Simulation summary

Experimentally, TbScO3 (Pnma) has an electronic permittivity of 4.2 (single crystal, oscillator fit of polarized infrared reflectivity). Experimentally, TbScO3 (Pnma) has a refractive index of 2.11 (film, ellipsometry at 400 nm). r²SCAN shifted to the HSE06 gap predicts that perovskite terbium scandate has a long-wavelength limit of the optical refractive index n_∞ of 2.00, an optical permittivity ε_opt of 4.01, a RI at 589 nm of 2.03, a long-wavelength refractive-index anisotropy of 0.051, an optical birefringence at 589 nm of 0.054 and an Abbe number (ν_d) of 45.
r²SCAN+rVV10 with HSE06 band edges predicts that monolayer SnSe2 stacked on monolayer MgAl2S4 has a conduction band offset of SnSe2 with respect to MgAl2S4 of -2.126 eV.
r²SCAN with spin–orbit coupling gives electron transport in rhombohedral ordered Ga0.5Al0.5O [R-3m, #166] (remark: The undoped crystal's own electrons and holes change the coefficient by 10 μV/K or more up to 10²⁰ per cm³ at 300 K, up to 10²⁰ at 600 K and up to 10²⁰ at 900 K, and the second set's often at heavier doping and lower temperature too. Those values, of which some even have their sign reversed, hang on the overlap, and on giving electrons and holes the same relaxation time. r2SCAN can close a real gap. HSE06 gives these bands a gap of 0.08 eV) a Seebeck coefficient S at T = 900 K and doping concentration 1e+18 cm⁻³ of 33 μV K⁻¹, a Seebeck coefficient S at T = 900 K and doping concentration 1e+19 cm⁻³ of 28 μV K⁻¹, a Seebeck coefficient S at T = 900 K and doping concentration 1e+20 cm⁻³ of -33 μV K⁻¹ and a Seebeck coefficient S at T = 900 K and doping concentration 1e+21 cm⁻³ of -122 μV K⁻¹.
r²SCAN shifted to the HSE06 gap predicts that rhombohedral GaO12P3Zr2 [R-3c, #167] has an absorption threshold for vertical transitions at α = 1 μm⁻¹ of 5.77 eV, a calculated absorption onset energy minus bandgap of 0.03 eV, an absorption threshold for vertical transitions at α = 10 μm⁻¹ of 5.86 eV, a linear absorption coefficient (direct transitions, 589 nm) of 0.00 per μm and an ideal solar cell efficiency for a 0.5 μm thick absorber with direct absorption only of 0.0 %.